Simulation summary

Crystal & Symmetry & Case & Method & Remark & Standard entropy at 298.15 K [J/(mol K)] & measured \\
\hline
Mg3BN3 & P4/mmm & at 5 GPa & GGA-PBEsol & - & 101.99 & - \\
Sr$_{3}$STe$_{2}$ & P$\bar{3}$m1 & - & r²SCAN & - & 252.66 & - \\
Ir (iridium) & R$\bar{3}$m & - & PET-OMAD-S (machine-learned potential) & - & 34.80 & Ir (Fm-3m): standard entropy = 35.5 J/(mol K) (298.15 K, evaluated compilation) \\
alpha-quartz silicon(IV) oxide (SiO2) & P3$_{2}$21 & under an applied pressure of 4.5 GPa & r²SCAN & - & 39.27 & SiO2 (quartz, P3121) at ambient pressure: standard entropy = 41.84 J/(mol K) (298.15 K) \\
alpha-B & R-3m & at 10 GPa & r²SCAN & - & 4.790 & B (beta, R-3m) at ambient pressure: standard entropy = 1.403 cal/(mol K) (298 K) \\
ordered Mg$_{2}$Ge$_{0.5}$Sn$_{0.5}$ & R$\bar{3}$m & - & PET-OMAD-S (machine-learned potential) & - & 99.39 & - \\
Al$_{2}$ZrSi & I4/mmm & - & PET-OMAD-S (machine-learned potential) & - & 101.76 & - \\
hexagonal trisodium antimonide (Na3Sb) & P6$_{3}$/mmc & - & PET-OMAD-S (machine-learned potential) & - & 169.88 & standard entropy = 176.2 J/(mol K) (298 K) \\
CaBa$_{2}$S$_{3}$ & P$\bar{3}$m1 & - & r²SCAN & - & 215.52 & - \\
SrO (strontium monoxide) & P6$_{3}$/mmc & starting from the P63/mmc structure & PET-OMAD-S (machine-learned potential) & - & 54.44 & SrO (Fm-3m): standard entropy = 54.4 J/(mol K) (298.15 K, evaluated compilation) \\
ordered MgSe$_{0.5}$Te$_{0.5}$ & P3m1 & - & PET-OMAD-S (machine-learned potential) & - & 74.20 & - \\
4H-carborundum (SiC) & - & under an applied pressure of 2.5 GPa & r²SCAN & - & 16.064 & SiC (phase not stated) at ambient pressure: standard entropy = 16.61 J/(mol K) (298.15 K) \\
ScYAs$_{2}$ & R$\bar{3}$m & - & r²SCAN & - & 127.76 & - \\
cinnabar (HgS) & P3221 & - & r²SCAN & - & 86.44 & standard entropy = 82.4 J/(mol K) (cinnabar (red), 298.15 K) \\
delafossite copper(I) gallium oxide (CuGaO2) & - & - & PET-OMAD-S (machine-learned potential) & - & 85.76 & standard entropy = 83.3 J/(mol K) (298 K) \\
In$_{2}$Se$_{5}$ & I4/m & - & r²SCAN & - & 289.45 & - \\
ZrTe (zirconium monotelluride) & P4/nmm & - & PET-OMAD-S (machine-learned potential) & doubtful: it relaxed to a cell whose proportions differ from the given one's by over 8% & 75.66 & - \\
AlGaO$_{3}$ & R$\bar{3}$ & - & PET-OMAD-S (machine-learned potential) & - & 68.50 & - \\
ordered W$_{0.5}$Mo$_{0.5}$Rh & P4/mmm & - & PET-OMAD-S (machine-learned potential) & - & 66.84 & - \\
B$_{2}$PAs & I$\bar{4}$2d & - & GGA-PBEsol & - & 51.76 & - \\
Ag$_{2}$PbSe$_{2}$ & P$\bar{3}$m1 & - & GGA-PBEsol & - & 251.95 & - \\
ordered ScP$_{0.5}$As$_{0.5}$ & R$\bar{3}$m & - & PET-OMAD-S (machine-learned potential) & - & 53.66 & - \\
ordered Ga$_{0.5}$Al$_{0.5}$As & P3m1 & - & PET-OMAD-S (machine-learned potential) & - & 62.66 & - \\
LaTeF & P$\bar{6}$m2 & - & r²SCAN & - & 108.75 & - \\